With r2SCAN+D3(BJ), we obtain for BF$_{2}$ (space group P2$_{1}$/c, monoclinic) (pressurized to 2 GPa) a mean atomic volume of 11 A^3/atom. Experimentally, BF2 (P21/c) at ambient pressure has a volume of 14.07 Å³/atom (diffraction).
With HSE06, we obtain for YAl$_{2}$Ge$_{2}$ (space group P-3m1, trigonal) a mean atomic volume of 21 A^3/atom. As measured, it has a volume of 20.52 Å³/atom (diffraction).
Calculations on TaNb$_{2}$N$_{3}$ (space group P-62c, hexagonal) with LDA yield a mean atomic volume of 11 A^3/atom.
With r2SCAN, we obtain for Rb$_{3}$BAs$_{2}$ (space group C2/c, monoclinic) a mean atomic volume of 35 A^3/atom. In experiments on it, the volume is 34.62 Å³/atom (diffraction).
With r2SCAN+U, we obtain for CuNiO$_{2}$ (space group I4$_{1}$/amd, tetragonal) a mean atomic volume of 10 A^3/atom.
Calculations on Sn$_{2}$As$_{3}$O$_{10}$ (space group Cm, monoclinic) with r2SCAN yield a mean atomic volume of 14 A^3/atom.
Calculations on Co$_{2}$PtNi (space group I4/mmm, tetragonal) (-3% isotropic strain within the (100) plane) with HSE06 yield a mean atomic volume of 13 A^3/atom.
With PBEsol, we obtain for CsRbBrI (space group P4/mmm, tetragonal) (-3% axial strain in the [100] direction) a mean atomic volume of 48 A^3/atom.